PET-MAD-S 1.6 (machine-learned potential) run on InGa5Sb6 [P-4m2] finished: Hill-averaged shear modulus G_H = 26.78 GPa, Young's modulus E in the Hill approximation = 67.49 GPa, second-order elastic constant C11 = 87.58 GPa, second-order elastic constant C12 = 17.63 GPa, second-order elastic constant C13 = 35.00 GPa, second-order elastic constant C33 = 71.83 GPa
rVV10 run on monoclinic MnSn2Se3S3 [Cm], (001) in-plane biaxial strain of +1.5% finished: net magnetic moment μ = 0.33 Bohr magnetons per atom
r2SCAN meta-GGA run on tetragonal Sn4Pt3MgSr2 [P-4m2] finished: formation energy per atom = -0.77 eV per atom
HSE06 hybrid DFT run on rhombohedral Ga4HgAs4Se [R3m] finished: computed min. direct gap = 0.99 eV, computed fundamental gap including spin–orbit effects = 0.86 eV
SCAN run on SrRu2O6 [P-31m] finished: computed VBM–CBM gap = 0.00 eV; vs experiment: band gap = 0.4 eV (single crystal, 10 K, Ru L3 RIXS)
r2SCAN meta-GGA run on rhombohedral InBi3Se6 [R3m] (remark: signs depend on the cell's orientation) finished: d33 (SHG) = 17.4 pm/V, d31 (SHG) = 10.5 pm/V, d22 (SHG) = -6.91 pm/V
r2SCAN with spin–orbit coupling run on tetragonal MoSrBa2O6 [I4/m], n-type conduction finished: peak relaxation-time-normalized power factor at 300 K with S at least 100 μV K⁻¹ in absolute value = 11 ×10¹⁰ W/(m K² s)
r2SCAN meta-GGA run on monoclinic ZnK2P4O12 [Cc] finished: computed min. direct gap = 5.79 eV
HSE06 hybrid DFT run on half-Heusler PtHoSb, n-type conduction finished: maximum power factor divided by relaxation time at 300 K = 23 ×10¹⁰ W/(m K² s), maximum power factor divided by relaxation time at 600 K = 63 ×10¹⁰ W/(m K² s), maximum power factor divided by relaxation time at 900 K = 110 ×10¹⁰ W/(m K² s)
r2SCAN+DMFT at 600 K with U = 4.5 eV, J = 0.35 eV and a fixed double counting run on tetragonal Cr3P [I-4], u: 4.5, j: 0.35, double counting: fixed, bands: r2scan, kelvin: 600 finished: magnetic-ion share of the DMFT DOS at the gap edge where that share is smaller (0 if gapless or if a wide band sets the gap) = 0.00 %
PET-OMat-S+D3(BJ) (machine-learned potential) run on trigonal AlGa3PAs3 [P3m1] finished: average volume per atom = 22.2 Å^3/atom
HSE06 hybrid DFT run on CuAu-I AlGaAs2, Mg dopant on a Ga site finished: (−/0) thermodynamic transition level above the valence band edge = 0.04 eV, (−/0) thermodynamic transition level below the conduction band edge = 1.80 eV
r2SCAN meta-GGA run on tetragonal SnCoMg [P4/nmm] finished: formation energy per atom = -0.04 eV per atom
r2SCAN+rVV10 run on C9H11ClN6O2 [P21] finished: principal EFG component V_zz at the Cl site = 34.0 ×10²¹ V/m², η_Q(Cl) = 0.02, absolute value of eQV_zz/h at the chlorine nucleus = 67.1 MHz, highest-frequency Cl NQR line = 33.6 MHz
HSE06 hybrid DFT run on trigonal GeSn5C2 [P3m1] finished: lowest ω_opt(Γ) (< 0 if imaginary) = -72.68 cm⁻¹
r2SCAN meta-GGA run on rhombohedral Zn3Hg3CdTe7 [R3m], (0001) in-plane biaxial strain of -1.2% finished: E(ε) − E(0) = 2.496 meV/atom, ⟨σ_∥⟩ (tension positive) = -0.991 GPa
DFT (PBEsol) run on NbMo2Pt [P42/mmc] (remark: without LO-TO splitting) finished: highest-frequency Γ mode without LO–TO splitting = 323 cm⁻¹
HSE06 hybrid DFT run on RbNaO [R-3m] finished: computed VBM–CBM gap = 2.46 eV
HSE06 hybrid DFT run on tetragonal Pd4NbTa3 [I4/mmm] finished: formation energy per atom = -0.36 eV per atom
GW (G0W0 from PBEsol) run on MgCN2 [R-3m], +2% biaxial strain in the (0001) plane, other dimensions held finished: computed E_g^dir = 6.405 eV
r2SCAN meta-GGA run on orthorhombic CrV6Si [Amm2] finished: density of states at the Fermi level = 0.89 per eV per atom
r2SCAN and HSE06 run on Y3ReO7 [C2221] finished: highest thickness-shear piezoelectric coupling K² = 0.0 %, highest transverse thin-film piezoelectric coefficient e_31,f = 0.06 C/m², highest piezoelectric harvester figure of merit = 0.03 GPa
r2SCAN+rVV10 run on SiO2-CaO-BaO glass (24 mol% CaO and 19 mol% BaO, balance SiO2) (remark: a learned potential made the glass) finished: harmonic phonon specific heat at 500 K = 0.697 kJ/(kg K), harmonic phonon specific heat at 600 K = 0.731 kJ/(kg K)
rev-vdW-DF2 run on rhombohedral TiZr3Te8 [R-3m] finished: formation energy per atom = -0.82 eV per atom
r2SCAN+rVV10 run on LaOF(101) [P4/nmm]/InSe(0001) [P-6m2] finished: work per unit area to separate the interface into two free surfaces = 0.38 J/m², d_min (film–substrate) = 3.38 Å, dipole-induced potential shift at the interface = 0.16 eV
HSE06 hybrid DFT run on InNF [C2/m] finished: effective mass of electrons = 0.57 m0
HSE06 hybrid DFT run on orthorhombic Sn2US4 [Pbam] finished: computed min. direct gap = 1.66 eV
r2SCAN+rVV10 run on cubic HfBa4As4(211) [P-43n] (remark: may be polar) finished: surface energy γ = 0.89 J/m²
HSE06 hybrid DFT run on hexagonal GaIr [P6_3/mmc] finished: lowest ω_opt(Γ) (< 0 if imaginary) = 113.1 cm⁻¹
r2SCAN meta-GGA run on rhombohedral VSnO2(01-12) [R-3m], top layer O, then SnV finished: out-of-plane displacement of outer oxygen atoms (positive away from the slab centre) = -0.24 Å
r2SCAN meta-GGA run on rhombohedral PuNaS2 [R-3m] finished: formation energy per atom = -1.94 eV per atom
r2SCAN+rVV10 with HSE06 band edges run on Ni(001)/Ca-terminated orthorhombic perovskite-structured CaSnO3(010) interface finished: electron Schottky barrier = 0.628 eV